Calculated properties

Compound & Space group & System & expt. & Method & Remark & Result \\
\hline
C$_4$H$_6$Ag$_2$Mo$_4$N$_6$O$_{13}$ & P$\bar{1}$, #2 & - & - & r2SCAN+rVV10 & - & in-plane conduction-band effective mass 21 m_e; electron DOS effective mass 11 m_e; effective DOS N$_c$ (T = 300 K) 9.7e+20 cm⁻³; splitting between the lowest and second-lowest conduction bands 0.41 eV; hole effective mass m$_h$* 5.4 m_e; effective mass of holes within the layers 3.7 m_e \\
Cd3(BO3)2 & Pnnm & electrons & - & r2SCAN + SOC & - & max. power factor/τ (T = 600 K) 7.1 ×10¹⁰ W/(m K² s); max. power factor/τ (T = 900 K) 13 ×10¹⁰ W/(m K² s) \\
Sm$_2$Rh$_3$Zn & R$\bar{3}$m, #166 & (11$\bar{2}$3) face & - & r2SCAN meta-GGA & - & E$_{vac}$ − E$_F$ 3.5 eV \\
P-3m1 La2O3(0001) on R-3m CsICl2(10-11) & - & - & - & r2SCAN+rVV10 & - & work of separation per unit area 0.54 J/m2; shortest film–substrate distance 1.99 Å; interfacial dipole -1.53 eV \\
RbAsS2 & Cc & -1% biaxial strain parallel to (010) & - & DFT (PBEsol) & - & mean atomic volume 31 Å³ per atom \\
IrF$_4$ & Fdd2, #43 & - & - & DFT-LDA & - & density of states within about 0.2 eV of the Fermi energy 0.745 states/eV per atom; near-E$_F$ spin polarization -81.96 %; maximum local spin moment 0.632 μB \\
Sr$_2$ScIrO$_6$ & C2/m, #12 & (001) face, Sc termination above O and, on the other side, O termination above Sr & - & r2SCAN meta-GGA & - & average surface energy 1.84 J/m2; directionally averaged mean tensile surface stress f 0.5 N/m \\
CaLaCrTiO$_6$ & Pc, #7 & - & - & r2SCAN+U & - & mean Ca on-site force constant 104 N/m; mean La on-site force constant 189 N/m; mean Cr on-site force constant 362 N/m; mean Ti on-site force constant 343 N/m; mean O on-site force constant 188 N/m \\
Hg$_4$BeSe$_5$ & I$\bar{4}$, #82 & - & - & r2SCAN+rVV10 & - & total magnetic moment per atom 0.0 μB per atom \\
Ag2MgSnS4 & P-42m & - & - & r2SCAN meta-GGA & - & electron DOS effective mass 0.22 m_e; effective DOS N$_c$ (T = 300 K) 2.6e+18 cm⁻³; splitting between the lowest and second-lowest conduction bands 1.92 eV; hole effective mass m$_h$* 1.2 m_e; hole density-of-states effective mass 2.3 m_e; effective density of states at the valence band edge at room temperature 8.7e+19 cm⁻³ \\
Ti$_2$Co & I4/mmm, #139 & - & - & PET-OMat-S (machine-learned potential) & without LO-TO splitting & highest-frequency Γ mode without LO–TO splitting 330 1/cm \\
CuTi$_2$Si$_2$ & C2/m, #12 & - & - & SG4 & - & theoretical electronic band gap 0.0 eV \\
MgSc2In & Pmmm & - & - & HSE12s & doubtful & average band velocity magnitude at E$_F$ 4.069 10⁵ m/s \\
Cd$_2$TeSe & P$\bar{4}$m2, #115 & electrons & - & r2SCAN + SOC & - & max. power factor/τ (T = 300 K) 1.1 ×10¹⁰ W/(m K² s); max. power factor/τ (T = 600 K) 3.2 ×10¹⁰ W/(m K² s); max. power factor/τ (T = 900 K) 5.8 ×10¹⁰ W/(m K² s) \\
low-temperature clinopyroxene LiVSi$_2$O$_6$ & - & - & - & r2SCAN+U & - & principal EFG component V$_{zz}$ at the Li site -0.096 ×10²¹ V/m²; asymmetry parameter of the electric field gradient at Li 0.55; magnitude of the Li quadrupole coupling constant 0.093 MHz; highest-frequency Li NQR line 0.049 MHz; principal EFG component V$_{zz}$ at the V site -8.26 ×10²¹ V/m²; asymmetry parameter of the electric field gradient at V 0.03 \\
chalcopyrite CdGeP2 & I-42d & -1.5% uniaxial strain along [001] & - & r2SCAN meta-GGA & - & lowest zone-center optical phonon frequency (negative if imaginary) 64.28 1/cm \\
B2 RuAl & Pm-3m & Nb substituting for Al, 1 in 16 & - & HSE06 hybrid DFT & - & density of states within about 0.4 eV of the Fermi energy 0.549 states/eV per atom \\
Sr$_2$GdO$_4$ & Pbam, #55 & - & - & r2SCAN meta-GGA & - & mean combined spin moment of each Gd atom and the polarization it induces 5.99 μB \\
CdSiSb2 & I-42d & temperature: 600, bands: hse06, carriers: electrons, doping: 19 & - & phonons at Γ and the response to a field (r2SCAN) & - & ε$_s$ (AMSET input) 16.3; ħω_po 17 meV \\
Y5Sc4Rh4 & I4/m & - & - & r2SCAN meta-GGA & - & absorption cross section per unit volume of a small sphere in water from 400 to 700 nm 15 μm²/μm³; absorption cross section per unit volume of a small sphere in water from 700 to 1350 nm 5.8 μm²/μm³ \\
MgRhSb & F$\bar{4}$3m, #216 & (110) face, 6.6 Å thick film & - & r2SCAN meta-GGA & - & mean nearest-neighbour (NN) spacing 2.608 Å; extent of the slab's atomic coordinates along the surface normal 4.357 Å; shortest interatomic contact 2.560 Å \\
galena (PbS) & Fm-3m & - & volume = 25.98 Å³/atom (200 K, diffraction) & HSE06 hybrid DFT & - & mean atomic volume 27 Å³ per atom \\
SrAlPdGe$_2$ & I$\bar{4}$m2, #119 & - & - & DFT (PBEsol) & - & lowest zone-center optical phonon frequency (negative if imaginary) -26.42 1/cm \\
C$_6$H$_2$Br$_2$ClF & P2$_1$/c, #14 & - & - & r2SCAN+rVV10 & - & electron mass parallel to the b-axis 3.1 m_e; m$_e$* (7° from [100]) 4.0 m_e; conduction-band effective mass at 7° from the normal to the (001) plane 5.4 m_e \\